With r2SCAN, we obtain for KSbF6 (Fm-3m) a net magnetic moment of 0.00 μB/atom.

Calculations on SmCuS2 (P21/c) with r²SCAN+rVV10 (remark: 4f moments left out) yield a net magnetic moment of 0.00 μB/atom.

Calculations on Sr3Ru2O7F2 (P2/c) with r2SCAN yield a net magnetic moment of 0.00 μB/atom.

Calculations on MnGe (P6/mmm) with r2SCAN yield a net magnetic moment of 1.60 μB/atom. Experiment gives MnGe (cubic B20 (FeSi type), P213) a saturation moment per atom of 1 μB (ceramic, high-field magnetisation).

Calculations on rock salt BaS (Fm-3m) with r2SCAN yield a net magnetic moment of 0.00 μB/atom.

Calculations on LuInTe (P4/nmm) with r²SCAN+rVV10 (remark: the magnetic order is undecided) yield a net magnetic moment of 0.08 μB/atom.

Calculations on CaCl2-type CaBr2 with r²SCAN+rVV10 yield a net magnetic moment of 0.00 μB/atom.

With r2SCAN, we obtain for MnFe2As (Cmcm) a net magnetic moment of 0.00 μB/atom.

Calculations on Li2Sn2S3 (R-3m) with HSE06 yield a net magnetic moment of 0.00 μB/atom.

With r²SCAN+U, we obtain for CaNiPt3O8 (R-3m) a net magnetic moment of 0.00 μB/atom.

Calculations on AlOCl (Pmmn) with HSE06+D3 yield a net magnetic moment of 0.00 μB/atom.

With r²SCAN+U, we obtain for AlCrO2 (R-3m) a net magnetic moment of 0.00 μB/atom.

With r2SCAN, we obtain for YIr (Fm-3m) a net magnetic moment of 0.00 μB/atom.

With HSE06, we obtain for MgSb2O6 (P312) a net magnetic moment of 0.00 μB/atom.

Calculations on LaCoCu (P-6m2) with r2SCAN yield a net magnetic moment of 0.33 μB/atom.

Calculations on Ca2PdWO6 (P21/c) with r2SCAN yield a net magnetic moment of 0.00 μB/atom.

With r2SCAN, we obtain for NaNbN2 (P63/mmc) a net magnetic moment of 0.00 μB/atom.

With PBE, we obtain for NbVNi (Cmcm) a net magnetic moment of 0.00 μB/atom.

With r²SCAN+rVV10, we obtain for RbK3Pt2Te4 (Pmm2) a net magnetic moment of 0.00 μB/atom.

With r2SCAN, we obtain for BaCaRhH5 (Imm2) a net magnetic moment of 0.00 μB/atom.

Calculations on Li2InPb2 (I4/mmm) with r2SCAN yield a net magnetic moment of 0.00 μB/atom.

With r2SCAN, we obtain for Ba3Bi2CrO3 (P-6m2) a net magnetic moment of 0.00 μB/atom.

Calculations on CuMn2Ge2O6(OH)4 (P21/c) with PBE0 yield a net magnetic moment of 0.00 μB/atom.

With r2SCAN, we obtain for Y3VBe2B12 (Pbam) a net magnetic moment of 0.00 μB/atom.